Calculated properties

Compound  Space group  Case  Method  Remark  Result  experimental value
HfSnO4  C2/c  +1.5% biaxial strain in the (100) plane  HSE  -  calculated electronic band gap 4.69 eV  -
NbPd4Al5  P4/mmm  -  r²SCAN  -  wavelength of the dip in reflectivity 410 nm; R_min at the reflectivity dip 34 %  -
monoclinic SrYAuTe3  P2_1/m  -  r2SCAN+rVV10  -  effective mass of holes in the b direction 0.16 m₀; m* of holes at 9° from the normal to (100) 1.0 m₀; valence-band hole effective mass at an angle of 9° to c 2.1 m₀  -
tetragonal scheelite bismuth vanadate  I4_1/a  oxygen vacancy  r2SCAN with HSE06 band edges  further charges may be stable  zero-phonon line energy E_ZPL for capture of a hole by the defect with charge +1 2.49 eV; structural relaxation energy after a defect of charge +1 captures a hole 0.90 eV; average phonon energy for hole capture in charge state +1 74 meV; lower limit of the Huang-Rhys parameter for hole capture at q = +1 12.2; classical NMP hole-capture barrier (initial charge state +1) 0.70 eV; Eem (radiative h⁺ capture, initial charge +1) 1.59 eV  -
3R-gallium selenide  -  -  HSE  -  calculated direct band gap 1.84 eV  band gap 2.0 eV
orthorhombic SrCaSi  Pnma  -  r²SCAN  -  root-mean-square displacement of Sr along one axis at 0 K 0.049 angstrom; root-mean-square displacement of Ca along one axis at 0 K 0.054 angstrom; root-mean-square displacement of Si along one axis at 0 K 0.058 angstrom  -
SrAu2InAl  I-4m2  -  r²SCAN  -  density of electronic states at εF 0.50 per eV per atom  -
cubic Y12Fe6In  Im-3  -  r²SCAN  -  EFG Vzz (Y) -5.80 ×10²¹ V/m²; asymmetry parameter η of the Y EFG tensor 0.02; EFG Vzz (Fe) -5.39 ×10²¹ V/m²; asymmetry parameter η of the Fe EFG tensor 0.32; EFG Vzz (In) 0.00 ×10²¹ V/m²  -